Calculated properties

Experiment gives CsCdBr3 (P63/mmc) a = 7.675, c = 6.722 Å (X-ray diffraction) and a density of 4.77 g/cm³ (hexagonal). DFT-PBEsol gives hexagonal caesium cadmium bromide an a-axis lattice constant of 7.629 Å, a lattice constant c of 6.711 Å, a volumetric mass density of 4.763 g/cc and an avg. NN distance rNN of 2.979 Å. When K (Im-3m) at ambient pressure is measured, a = 5.23 Å and the density is 0.862 g/cm³ (at STP). DFT-PBEsol predicts that K (Im-3m) (at 1 GPa) has an a-axis lattice constant of 4.899 Å, a volumetric mass density of 1.105 g/cc, an avg. NN distance rNN of 4.242 Å, a shortest K–X distance (X in the first shell) of 4.242 Å, a distance from potassium to the furthest atom in its first coordination sphere of 4.242 Å and a ΔV/V0 of -17.21 %. DFT-PBEsol predicts that C at the N position in willemite-II silicon nitride (I-43d) (C doping level: 6.25%) has an a-axis lattice constant of 6.499 Å, a mean dopant–neighbour distance over the 3 closest atoms of 1.825 Å and a relative variation of the volume per atom of 1.177 %. DFT-PBEsol gives Al2PSb (P3m1) (biaxially strained by -3% in the (0001) plane) an a-axis lattice constant of 3.972 Å, a lattice constant c of 6.878 Å, a volumetric mass density of 3.652 g/cc, an avg. NN distance rNN of 2.426 Å, a shortest Al–X distance (X in the first shell) of 2.371 Å and a distance from aluminum to the furthest atom in its first coordination sphere of 2.651 Å. Experimentally, AlP (F-43m) has a = 5.463 Å (298 K). DFT-r2SCAN predicts that cubic aluminium phosphide has an a-axis lattice constant of 5.473 Å. DFT-PBEsol gives NbWAlC (P63mc) an a-axis lattice constant of 3.040 Å, a lattice constant c of 13.65 Å, a volumetric mass density of 9.600 g/cc and an avg. NN distance rNN of 2.289 Å. DFT-PBEsol gives Ti2Pt2AlAs (Pmn21) an a-axis lattice constant of 3.851 Å, a lattice constant b of 6.380 Å, a lattice constant c of 7.518 Å, a volumetric mass density of 10.57 g/cc, an avg. NN distance rNN of 2.515 Å and a minimum distance between any two atoms of 2.441 Å. In experiments on PbF2 (CaF2 type (C1), Fm-3m) at ambient pressure, a = 5.93 Å (phase stable above 200 C). In experiments on PbF2 (fluorite, Fm-3m) at ambient pressure, the density is 7.79 g/cm³ (single crystal, 300 K, X-ray density). DFT-PBEsol gives fluorite-type lead difluoride (external pressure of 5 GPa) an a-axis lattice constant of 5.781 Å, a volumetric mass density of 8.430 g/cc, an avg. NN distance rNN of 2.503 Å, a shortest F–X distance (X in the first shell) of 2.503 Å, a distance from fluorine to the furthest atom in its first coordination sphere of 2.503 Å and a ΔV/V0 of -5.546 %. DFT-PBEsol gives Al2AsSb (P-4m2) (uniaxial strain ∥ [001]: +2.4%) an a-axis lattice constant of 4.157 Å, a lattice constant c of 6.068 Å, a volumetric mass density of 3.969 g/cc, an avg. NN distance rNN of 2.541 Å, a shortest As–X distance (X in the first shell) of 2.508 Å and a distance from arsenic to the furthest atom in its first coordination sphere of 2.508 Å. As measured, Ta2Si (Al2Cu type, I4/mcm) at ambient pressure has a density of 13.56 g/cm³. As measured, Ta2Si (tetragonal, I4/mcm) at ambient pressure has a = 6.157 Å. DFT-PBEsol gives Ta2Si (I4/mcm) (at 12 GPa) an a-axis lattice constant of 6.043 Å, a lattice constant c of 4.954 Å, a volumetric mass density of 14.32 g/cc, an avg. NN distance rNN of 2.546 Å, a shortest Ta–X distance (X in the first shell) of 2.580 Å and a distance from tantalum to the furthest atom in its first coordination sphere of 3.201 Å. In experiments on unstrained LiBSiO4 (I-4), a = 4.379, c = 6.778 Å (diffraction). DFT-PBEsol predicts that LiBSiO4 (I-4) (biaxially strained by +1.6% in the (001) plane) has an a-axis lattice constant of 4.477 Å, a lattice constant c of 6.744 Å, a volumetric mass density of 2.698 g/cc, an avg. NN distance rNN of 1.581 Å, a shortest Li–X distance (X in the first shell) of 2.051 Å and a distance from lithium to the furthest atom in its first coordination sphere of 2.051 Å. In experiments on FeAs2 (Pnnm), a = 5.301, b = 5.986, c = 2.882 Å (diffraction, on the paper's own axes). In experiments on unstrained FeAs2 (loellingite, Pnnm), the density is 7.4 g/cm³. DFT-PBEsol predicts that FeAs2 (Pnnm) (-3% uniaxial strain along [100]) has an a-axis lattice constant of 5.093 Å, a lattice constant b of 5.948 Å, a lattice constant c of 2.875 Å, a volumetric mass density of 7.844 g/cc, an avg. NN distance rNN of 2.321 Å and a shortest As–X distance (X in the first shell) of 2.321 Å. DFT-PBEsol predicts that Ga at the Sn position in SnSi2Ge3 (P3m1) (1/4 substitution) has an a-axis lattice constant of 4.032 Å, a lattice constant c of 9.926 Å, a mean dopant–neighbour distance over the 4 closest atoms of 2.416 Å and a relative variation of the volume per atom of -1.967 %. Measurements on NiB (CrB type, Cmcm) at ambient pressure find a density of 7.13 g/cm³. Measurements on NiB (oC8, Cmcm) find a = 2.93 Å (on the paper's own axes). DFT-PBEsol gives nickel monoboride (NiB) (Cmcm) (external pressure of 12 GPa) an a-axis lattice constant of 2.844 Å, a lattice constant b of 7.233 Å, a lattice constant c of 2.932 Å, a volumetric mass density of 7.654 g/cc, an avg. NN distance rNN of 1.913 Å and a shortest Ni–X distance (X in the first shell) of 2.054 Å. In the lab, MgF2 (P42/mnm) shows a = 4.62, c = 3.05 Å (rutile) and a density of 3.2 g/cm³. DFT-PBEsol gives rutile magnesium fluoride (P42/mnm) an a-axis lattice constant of 4.625 Å, a lattice constant c of 3.055 Å, a volumetric mass density of 3.166 g/cc, an avg. NN distance rNN of 1.984 Å, a shortest Mg–X distance (X in the first shell) of 1.984 Å and a distance from magnesium to the furthest atom in its first coordination sphere of 1.997 Å. PBE+D3(BJ) predicts that a 2D sheet of BiSbSe2Te (2L, θ = 180°, Se atop Se) has an a-axis lattice constant of 4.132 Å, an avg. NN distance rNN of 2.896 Å, a distance between the outermost atomic planes of 18.04 Å and a distance between the centres of the two layers of 10.79 Å. PBE+U predicts that GdHfMn4 (P63/mmc) has an a-axis lattice constant of 5.232 Å and a lattice constant c of 15.85 Å. Measurements on unstrained Ti2Ag (MoSi2 type (C11b), I4/mmm) find a = 2.95 Å. DFT-PBEsol gives Ti2Ag (I4/mmm) (biaxially strained by +3% in the (001) plane) an a-axis lattice constant of 2.987 Å, a lattice constant c of 11.33 Å, a volumetric mass density of 6.689 g/cc, an avg. NN distance rNN of 2.804 Å, a shortest Ti–X distance (X in the first shell) of 2.774 Å and a distance from titanium to the furthest atom in its first coordination sphere of 2.987 Å. Experiment gives unstrained LiF (Fm-3m) a = 4.03 Å (300 K) and a density of 2.64 g/cm³ (single crystal, 295.4 K). DFT-PBEsol gives lithium fluoride (LiF) (Fm-3m) (biaxially strained by +1% in the (111) plane) an a-axis lattice constant of 4.024 Å, a volumetric mass density of 2.644 g/cc, an avg. NN distance rNN of 2.012 Å, a shortest F–X distance (X in the first shell) of 2.012 Å, a distance from fluorine to the furthest atom in its first coordination sphere of 2.012 Å and a relative change in the (111) interplanar spacing of -0.425 %. DFT-PBE gives Hf substituting for Ta (site 1 of 2) in TaNbC (P2/m) (1 in 8) an a-axis lattice constant of 4.996 Å, a lattice constant b of 3.141 Å, a lattice constant c of 10.86 Å, a mean dopant–neighbour distance over the 3 closest atoms of 2.267 Å and a relative variation of the volume per atom of 0.906 %. DFT-PBEsol gives GeSi3C3Sn (R3m) an a-axis lattice constant of 3.340 Å, a lattice constant c of 34.32 Å, a volumetric mass density of 4.683 g/cc, an avg. NN distance rNN of 1.955 Å and a minimum distance between any two atoms of 1.862 Å. DFT-PBEsol predicts that CaPd2P2 (Fmmm) has an a-axis lattice constant of 5.834 Å, a lattice constant b of 5.819 Å, a lattice constant c of 9.606 Å, a volumetric mass density of 6.414 g/cc, an avg. NN distance rNN of 2.469 Å and a Ca–neighbour distance averaged over the 16 closest atoms of 3.137 Å. DFT-PBE gives P at the S position (4-fold site) in AgTaS3 (Cmcm) (P doping level: 16.7%) an a-axis lattice constant of 3.324 Å, a lattice constant b of 14.59 Å, a lattice constant c of 7.728 Å, a mean dopant–neighbour distance over the 4 closest atoms of 2.521 Å and a relative variation of the volume per atom of -0.798 %. DFT-PBE predicts that CuPt-ordered Ga2PAs has an a-axis lattice constant of 3.982 Å, a lattice constant c of 19.45 Å, a volumetric mass density of 4.577 g/cc, an avg. NN distance rNN of 2.411 Å and a Ga–neighbour distance averaged over the 4 closest atoms of 2.436 Å. DFT-PBEsol gives WSiC2 (P3m1) an a-axis lattice constant of 3.088 Å, a lattice constant c of 5.583 Å, a volumetric mass density of 8.499 g/cc and an avg. NN distance rNN of 1.929 Å. Experimentally, KNbO3 (Amm2) at ambient pressure has a density of 4.59 g/cm³ (298 K). DFT-PBEsol gives rhombohedral KNbO3 (R3m) (at 2 GPa) an a-axis lattice constant of 5.631 Å, a lattice constant c of 6.911 Å, a volumetric mass density of 4.725 g/cc, an avg. NN distance rNN of 2.074 Å, a shortest K–X distance (X in the first shell) of 2.747 Å and a distance from potassium to the furthest atom in its first coordination sphere of 2.893 Å. Experiment gives InBi (P4/nmm) a = 5.014, c = 4.784 Å (tetragonal). DFT-PBE predicts that InBi (P4/nmm) has an a-axis lattice constant of 4.974 Å and a lattice constant c of 5.044 Å. When unstrained NiSi3P4 (I-42m) is measured, a = 5.16, c = 10.35 Å (diffraction). DFT-r2SCAN predicts that NiSi3P4 (I-42m) (-1% biaxial strain in the (001) plane) has an a-axis lattice constant of 5.112 Å, a lattice constant c of 10.45 Å, a volumetric mass density of 3.246 g/cc, an avg. NN distance rNN of 2.187 Å, a shortest Ni–X distance (X in the first shell) of 2.143 Å and a distance from nickel to the furthest atom in its first coordination sphere of 2.143 Å. When YIn3 (Pm-3m) at ambient pressure is measured, a = 4.6 Å (diffraction). DFT-PBEsol gives L12 YIn3 (external pressure of 2 GPa) an a-axis lattice constant of 4.521 Å, a volumetric mass density of 7.785 g/cc, an avg. NN distance rNN of 3.197 Å, a shortest In–X distance (X in the first shell) of 3.197 Å, a distance from indium to the furthest atom in its first coordination sphere of 3.197 Å and a ΔV/V0 of -2.867 %. As measured, LiZnAs (F-43m) has a = 5.92 Å (antifluorite type) and a density of 4.58 g/cm³ (zincblende). DFT-PBEsol gives half-Heusler lithium zinc arsenide an a-axis lattice constant of 5.883 Å, a volumetric mass density of 4.804 g/cc, an avg. NN distance rNN of 2.547 Å and an As–neighbour distance averaged over the 8 closest atoms of 2.547 Å. DFT-PBEsol gives Cd2SSe (P-4m2) an a-axis lattice constant of 4.215 Å, a lattice constant c of 5.961 Å, a volumetric mass density of 5.267 g/cc, an avg. NN distance rNN of 2.561 Å, a shortest Cd–X distance (X in the first shell) of 2.540 Å and a distance from cadmium to the furthest atom in its first coordination sphere of 2.624 Å. Experimentally, GaP (F-43m) at ambient pressure has a density of 4.13 g/cm³ (theoretical density). Experimentally, GaP (zincblende, F-43m) at ambient pressure has a = 5.45 Å (table headed low temperature). DFT-PBEsol gives zinc-blende gallium(III) phosphide (F-43m) (external pressure of 1 GPa) an a-axis lattice constant of 5.415 Å, a volumetric mass density of 4.213 g/cc, an avg. NN distance rNN of 2.345 Å, a shortest Ga–X distance (X in the first shell) of 2.345 Å, a distance from gallium to the furthest atom in its first coordination sphere of 2.345 Å and a ΔV/V0 of -1.127 %.